DFT results

## Ca4Ag3F12 (space group #204)
DFT-r2SCAN results
volume per atom: 16.1 A^3/atom

## Sc5Ir4Sn (space group P4/mmm)
DFT-r2SCAN results
volume per atom: 17.9 A^3/atom

## hexagonal lithium peroxide, -0.8% biaxial strain in the (0001) plane
PET-OMat-S (machine-learned potential) results
volume per atom: 8.1 A^3/atom
measured: unstrained LiO (P63/mmc): volume = 8.47 Å³/atom (diffraction)

## PrMg3Ni (space group #65)
DFT-r2SCAN results
calculated density: 4.04 g cm⁻³
decomposition energy (negative if stable): 21 meV atom⁻¹
total DOS at the Fermi energy: 0.68 per eV per atom